Computed values

[r²SCAN+rVV10] antifluorite SnMg2 (space group No. 225): heat of formation = -0.26 eV atom⁻¹ [measured: formation enthalpy -18.3 kcal/mol, or -0.265 eV/atom (298 K)]
[PET-OMAD-S (machine-learned potential)] 3R-CaGe2 (space group R-3m): heat of formation = -0.53 eV atom⁻¹
[r2SCAN] sodium gallium oxide NaGaO2 (space group No. 166): heat of formation = -2.04 eV atom⁻¹
[r²SCAN+rVV10] cesium gold iodide Cs3AuI2 (space group No. 139): mass density = 4.41 g/cm^3, decomposition energy ΔEd (compound minus competing phases) = 76 meV per atom, cohesive energy Ec = 2.74 eV atom⁻¹
[PBEsol] SnMg2SSe2 (space group No. 107): cell volume per atom = 21.8 Å^3/atom
[r²SCAN+rVV10] RuOF3 (space group No. 63): heat of formation = -1.61 eV atom⁻¹
[PBEsol] titanium niobium copper germanide TiNb3CuGe (space group No. 5): magnetization M = 0.00 μB per atom
[r²SCAN+rVV10] B2O3 (space group No. 11): bulk modulus B0 = 38 GPa [measured: B2O3 (Cmc21): bulk modulus 169.9 GPa (XRD equation of state)]
[r2SCAN] LiBC2 (space group No. 63): cell volume per atom = 8.2 Å^3/atom
[GW (G0W0 from PBE)] B3 AlAs, under uniaxial strain of +1.5% in the [001] direction: calculated band-gap energy = 1.96 eV [measured: unstrained AlAs (F-43m): band gap 2.16 eV (approximate)]
[r²SCAN+rVV10] NbS2I2 (space group No. 2): mass density = 4.73 g/cm^3, cohesive energy Ec = 3.95 eV atom⁻¹
[HSE06] BeAl3ZrO12B3 (space group No. 155): calculated smallest direct band-gap energy Eg,dir = 4.07 eV
[r2SCAN] YCoC (space group P42/mmc): max. atomic moment = 1.30 Bohr magnetons, absolute value of the spin polarization at EF = 0.0 %
[r2SCAN] AlV2S4 (space group I41md): mass density = 3.37 g/cm^3, decomposition energy ΔEd (compound minus competing phases) = 1 meV per atom, cohesive energy Ec = 4.82 eV atom⁻¹
[PET-MAD-S 1.6 (machine-learned potential)] Ca3AsCl3 (space group No. 221), same cell size and shape as Ca3PCl3: longitudinal sound velocity vl (polycrystalline) = 5.575 km s⁻¹, polycrystalline shear wave velocity = 3.312 km s⁻¹, Debye temperature ΘD from the average sound velocity = 367.4 K
[r2SCAN] Th4Si3As (space group No. 221): magnetization M = 0.00 μB per atom